Calculated properties

crystal  space group  case  theory  calculated band gap [eV]  expt.
monoclinic C20H8S2  P21/c, No. 14  at p = 4 GPa  rVV10  1.8  -
Y2NiZn  P21/m  +1.6% uniaxial strain along [001]  mBEEF  0.0  -
monoclinic SbSe5  P2/m, No. 10  -  HSE06  0.0  -
tetragonal niobium dioxide  P42/n, No. 86  -  r2SCANh  1.6  NbO2 (I41/a): band gap 0.88 eV
rhombohedral Sr2AuAs  R3m, No. 160  -  PBEsol0  1.3  -
triclinic FeTi(PO4)2  P1, No. 1  -  HSE06  1.0  -
monoclinic Co5O8  C2, No. 5  -  HSE06  2.0  -
monoclinic K2Sn2O3  C2/m, No. 12  -  HSE06  1.8  -
rhombohedral CaYPS  R3m, No. 160  -  revPBE0  2.0  -
Mg2ZnO3  I4/mmm  -2.4% uniaxial strain along [110]  LDA  2.4  -
NiTe6O13  R-3  -  HSE06  4.2  -
hexagonal La2Zn6Ge3  P-62m, No. 189  -  r2SCAN  0.0  -
K3LuNb2O8  P-3m1  -  HSE06  6.0  -
orthorhombic ZrTi3N2  Imma, No. 74  at p = 4 GPa  r2SCAN  0.0  -
orthorhombic C4H6N2S2Ge  Pmmn, No. 59  fixed C4H6N2S2Sn cell  HSE06+D3  4.6  -
CdIn2SiN4  Pmn21  -  DD-r2SCANH with spin-orbit coupling  2.2  -
monoclinic Ba3PO2N2H  P21/c, No. 14  -  HSE06  3.7  -
monoclinic scandium niobate  C2/m, No. 12  -  DD-RSH-CAM with spin-orbit coupling  6.2  ScNbO4 (P2/c): optical gap 4.8 eV (from a fit with excitons, not a Tauc plot, at room temperature, by diffuse reflectance, on a powder)
tetragonal Ti2HfSb  P4/mmm, No. 123  fixed Ti2NbSb cell  HSE06  0.0  -
Sc2HfZr6  C2/m  -  r2SCAN  0.0  -
trigonal cesium hexafluorotitanate  P-3m1, No. 164  -  HSE06  7.2  -
orthorhombic VPd2  Immm, No. 71  -2.4% uniaxial deformation along [001]  rev-vdW-DF2  0.0  -
orthorhombic La3SbN2  Pmmn, No. 59  -  GW (G₀W₀@HSE06)  0.4  -
tetragonal Ca4AgO5  I4/m, No. 87  -  SCAN+rVV10  0.0  -